Computed values

When orthorhombic Nb8Mo7SbO32 in Fmmm (pH: 7) is calculated with a Pourbaix diagram (r2SCAN+U, with tabulated energies of ions and oxides), the ΔG_pbx (pH 7, 1.23 V) is 0.46 eV atom⁻¹ and the fraction of non-O, non-H atoms dissolved or released as gas at pH 7 and 1.23 V is 50 %.
We ran a Pourbaix diagram (r2SCAN+rVV10, with tabulated energies of ions and oxides) on Ag4Pd4Au2Po4Te7 in C2/m (pH: 7) and found that its ΔG_pbx (pH 7, 1.23 V) is 1.87 eV atom⁻¹, its fraction of non-O, non-H atoms dissolved or released as gas at pH 7 and 1.23 V is 52 % and its volume of oxygen-bearing solid decomposition products relative to the original volume at 1.23 V and pH 7 is 0.5.
When rhombohedral dimolybdenum trioxide in R-3c (pH: 7) is calculated with a Pourbaix diagram (r2SCAN+U, with tabulated energies of ions and oxides), the ΔG_pbx (pH 7, 1.23 V) is 1.23 eV atom⁻¹, the fraction of non-O, non-H atoms dissolved or released as gas at pH 7 and 1.23 V is 100 % and the volume of oxygen-bearing solid decomposition products relative to the original volume at 1.23 V and pH 7 is 0.0.